Calculated properties

- trigonal Co2AlGe2 (No. 156): LDA K0 177 GPa
- monoclinic Sr3Pd2Ga4 (No. 12): r²SCAN K0 50 GPa
- Rb3KBa4Ti4Nb4O24 (R3m): GGA-PBEsol K0 115 GPa
- orthorhombic Ti3In2Ga (No. 65): r²SCAN K0 100 GPa
- triclinic Zr2TaNb5O12 (No. 1): GGA-PBEsol K0 144 GPa
- orthorhombic ordered MgTe0.75S0.25 (No. 25): r²SCAN+rVV10 K0 43 GPa
- orthorhombic LaGaAl2 (No. 63): r²SCAN K0 67 GPa
- tetragonal Ca2In8Ga (No. 123): r²SCAN K0 43 GPa
- tetragonal RhPtIn4 (No. 123): r²SCAN K0 107 GPa
- tetragonal SrRuCuSi2 (No. 119): GGA-PBEsol K0 93 GPa
- tetragonal Y2HfP3 (No. 139): MACE-MPA-0 (machine-learned potential) K0 107 GPa
- tetragonal Cu4Ag3 (No. 139): r²SCAN K0 128 GPa
- monoclinic Cd2Zn2PSe2Br (No. 7): r²SCAN+rVV10 K0 51 GPa
- ScF2 (P21/c): r²SCAN K0 47 GPa
- Cs2TiCl6 (Fm-3m): r²SCAN+rVV10 K0 16 GPa
- monoclinic EuGd2BeO5 (No. 14): r²SCAN K0 152 GPa
- Tb2O3 (Ia-3): r²SCAN K0 153 GPa [expt.: bulk modulus = 148 GPa (C-type cubic bixbyite, powder, 300 K, high-pressure XRD)]
- RbTaI6 (F-43m): r²SCAN+rVV10 K0 12 GPa
- orthorhombic SrCa2Al6C6 (No. 62): r²SCAN K0 132 GPa
- triclinic C10H8F3NO (No. 2): r²SCAN+rVV10 K0 12 GPa
- Zn2MoO4(TeO3) (P21): r²SCAN K0 51 GPa
- orthorhombic MgVO3 (No. 62): r²SCAN+U K0 199 GPa
- hexagonal ScPtGa (No. 194): MACE-MPA-0 (machine-learned potential) K0 111 GPa
- trigonal SrFeRuO6 (No. 149): r²SCAN+U K0 106 GPa